Computed values

| Compound | Symmetry | Case | observed | Method | Remark | Result |
|---|---|---|---|---|---|---|
| TaNbVRh | P4mm | - | - | DFT-r2SCAN | - | imaginary dielectric function ε2 (interband only) at 3 eV 19; imaginary dielectric function ε2 (interband only) at 5 eV 14 |
| Y2Si2Se7 | C2/m | - | - | BEEF-vdW | - | lowest optical phonon frequency at Γ (imaginary shown as negative) -132.0 cm-1 |
| CsAuCdSe2 | Cmme | +1.5% biaxial strain in the (001) plane | - | DFT-r2SCAN | - | lowest optical phonon frequency at Γ (imaginary shown as negative) 25.23 cm-1; mean high-frequency relative permittivity 5.032; directionally averaged long-wavelength refractive index 2.243 |
| Mg12In3Sn | P4/mmm | - | - | DFT-r2SCAN | - | reflectance at a wavelength of 450 nm 80 %; reflectance at a wavelength of 550 nm 79 %; reflectance at a wavelength of 633 nm 80 %; reflectance at a wavelength of 650 nm 80 % |
| NaGaP2Se3S3 | P1 | - | - | PET-OMat-S+D3(BJ) (machine-learned potential) | without LO-TO splitting | ω_max(Γ) 539 cm-1 |
| half-Heusler LaPdBi | - | conduction electrons | - | r2SCAN + SOC | The undoped crystal's own electrons and holes change the coefficient by 10 μV/K or more up to 10¹⁹ per cm³ at 300 K, up to 10²⁰ at 600 K and up to 10²⁰ at 900 K, and the second set's often at heavier doping and lower temperature too. Those values, of which some even have their sign reversed, hang on the gap, and on giving electrons and holes the same relaxation time. HSE06 gives these bands a gap of 0.24 eV | thermopower at 300 K for a doping level of 1e+18 cm⁻³ -104 uV/K; thermopower at 300 K for a doping level of 1e+19 cm⁻³ -396 uV/K; thermopower at 300 K for a doping level of 1e+20 cm⁻³ -220 uV/K; thermopower at 300 K for a doping level of 1e+21 cm⁻³ -55 uV/K |
| Ag2CdGeS4 | I-42m | at 300 K | - | DFT-r2SCAN | - | lattice thermal conductivity 0.64 W m-1 K-1; lattice thermal conductivity κ_pure of isotopically pure material 0.65 W m-1 K-1; lattice thermal conductivity κL for 100 nm grains 0.55 W m-1 K-1; lattice thermal diffusivity (D_lat) 0.39 mm²/s; CV/V 1.66 MJ/(m³ K); specific-heat-weighted anharmonic phonon linewidth in percent of frequency 5.6 |
| Ca2BrCl3 | R-3m | - | - | r2SCAN+rVV10 | - | average Bader charge of Ca 1.59 e; average Bader charge of Br -0.77 e; average Bader charge of Cl -0.80 e |
| InAsSe | Pnma | - | - | TASK | - | TASK-calculated energy separation between the lowest direct gap and the fundamental gap 0.02 eV |
| wurtzite AlN | P63mc | Pt on Al's site | - | DD-RSH-CAM | - | emission bandwidth at 300 K for hole capture by a center of charge -1 0.54 eV |
| SnGeS3 | P2_1/c | - | volume = 24.47 Å³/atom (diffraction) | revPBE | it relaxed far from the starting structure | cell volume per atom 37.4 Å³/atom |
| Rb2CuCl4 | Cmce | - | - | r2SCAN+U+rVV10 | - | Cu local moment 0.59 μB |
| Cu2InBSe4 | I-4 | - | - | DFT-r2SCAN | - | bulk modulus 75 GPa |
| Na4Ga2S5 | P21/c | - | - | DFT-r2SCAN | - | bulk modulus 32 GPa |
| hexagonal-diamond Ge | P63/mmc | holes | - | r2SCAN + SOC | The undoped crystal's own electrons and holes change the coefficient by 10 μV/K or more up to 10¹⁹ per cm³ at 300 K, up to 10¹⁹ at 600 K and up to 10²⁰ at 900 K, and the second set's often at heavier doping and lower temperature too. Those values, of which some even have their sign reversed, hang on the gap, and on giving electrons and holes the same relaxation time. r2SCAN can close a real gap. HSE06 gives these bands a gap of 0.29 eV | peak relaxation-time-normalized power factor at 300 K 3.0 ×10¹⁰ W/(m K² s); peak relaxation-time-normalized power factor at 600 K 11 ×10¹⁰ W/(m K² s); peak relaxation-time-normalized power factor at 900 K 24 ×10¹⁰ W/(m K² s) |
| Ba2La2InGa3Al4 | I4mm | - | - | PET-OMat-S (machine-learned potential) | - | cell volume per atom 27.5 Å³/atom |